DFT results

* ordered Hf0.25Zr0.25Ti0.5N (I-4m2, No. 119): GGA-PBEsol C33 595.7 GPa, C44 139.2 GPa, Poisson's ratio from the Hill-averaged bulk and shear moduli 0.244, longitudinal wave velocity of the polycrystalline aggregate 7.851 km/s, v_t (polycrystal) 4.567 km/s, elastic-constant Debye temperature T_D 687.9 K
* GaBP2 (R3m), +2% biaxial strain in the (0001) plane: PBE+D3(BJ) C33 263.0 GPa, C44 72.52 GPa, E_strain 8.886 meV/atom, average in-plane normal stress (+ tensile, − compressive) 4.418 GPa, Poisson's ratio from the Hill-averaged bulk and shear moduli 0.181
* PdCs2C2 (P-3m1, No. 164): GGA-PBEsol C33 225.7 GPa, C44 4.24 GPa, Poisson's ratio from the Hill-averaged bulk and shear moduli 0.324
* MoSi2-type Al2Os: GGA-PBEsol C33 354.9 GPa, C44 195.5 GPa, Poisson's ratio from the Hill-averaged bulk and shear moduli 0.200, longitudinal wave velocity of the polycrystalline aggregate 6.390 km/s, v_t (polycrystal) 3.914 km/s, elastic-constant Debye temperature T_D 536.8 K
* W2RhAl5 (P4/mmm): GGA-PBEsol C33 269.7 GPa, C44 95.83 GPa, Poisson's ratio from the Hill-averaged bulk and shear moduli 0.308, longitudinal wave velocity of the polycrystalline aggregate 5.670 km/s, v_t (polycrystal) 2.987 km/s, elastic-constant Debye temperature T_D 405.4 K
* ScAlN2 (R-3m), -1.6% biaxial strain in the (0001) plane: GGA-PBEsol C33 557.0 GPa, C44 156.6 GPa, E_strain 9.263 meV/atom, average in-plane normal stress (+ tensile, − compressive) -9.701 GPa, Poisson's ratio from the Hill-averaged bulk and shear moduli 0.219, longitudinal wave velocity of the polycrystalline aggregate 10.66 km/s
* alpha-GeTe (R3m), +1.5% biaxial strain in the (0001) plane: GGA-PBEsol C33 55.10 GPa, C44 25.47 GPa, E_strain 3.589 meV/atom, average in-plane normal stress (+ tensile, − compressive) 1.450 GPa, Poisson's ratio from the Hill-averaged bulk and shear moduli 0.236, longitudinal wave velocity of the polycrystalline aggregate 3.498 km/s [observed: unstrained GeTe (R3m): Poisson's ratio = 0.27 (resonant ultrasound spectroscopy at room temperature), longitudinal speed of sound = 3.3 km/s (polycrystal, resonant ultrasound spectroscopy)]
* AlNbTiC (P-6m2, No. 187): r²SCAN C33 296.3 GPa, C44 133.2 GPa, Poisson's ratio from the Hill-averaged bulk and shear moduli 0.207, longitudinal wave velocity of the polycrystalline aggregate 7.957 km/s, v_t (polycrystal) 4.834 km/s, elastic-constant Debye temperature T_D 657.5 K
* Al4Pt (I4/mmm, No. 139): GGA-PBEsol C33 209.4 GPa, C44 47.15 GPa, directionally averaged bare plasma frequency 7.399 eV, Drude plasma frequency for light polarized in the basal plane 8.126 eV, ρ_0λ averaged over transport directions 9.406 10⁻¹⁶ Ω m², basal-plane ρλ 7.774 10⁻¹⁶ Ω m²
* rhombohedral yttrium oxyfluoride (R-3m, No. 166): GGA-PBEsol C33 208.5 GPa, C44 81.54 GPa, Poisson's ratio from the Hill-averaged bulk and shear moduli 0.296, longitudinal wave velocity of the polycrystalline aggregate 6.643 km/s, v_t (polycrystal) 3.573 km/s, elastic-constant Debye temperature T_D 506.6 K
* Ruddlesden-Popper barium orthostannate (I4/mmm, No. 139): GGA-PBEsol C33 204.6 GPa, C44 42.77 GPa, Poisson's ratio from the Hill-averaged bulk and shear moduli 0.287, longitudinal wave velocity of the polycrystalline aggregate 5.225 km/s, v_t (polycrystal) 2.856 km/s, elastic-constant Debye temperature T_D 374.6 K
* Ge2SiC (P-4m2, No. 115): GGA-PBEsol C33 204.7 GPa, C44 94.82 GPa, Poisson's ratio from the Hill-averaged bulk and shear moduli 0.226, Vickers hardness H_V from an empirical formula 11.26 GPa, longitudinal wave velocity of the polycrystalline aggregate 6.671 km/s, v_t (polycrystal) 3.971 km/s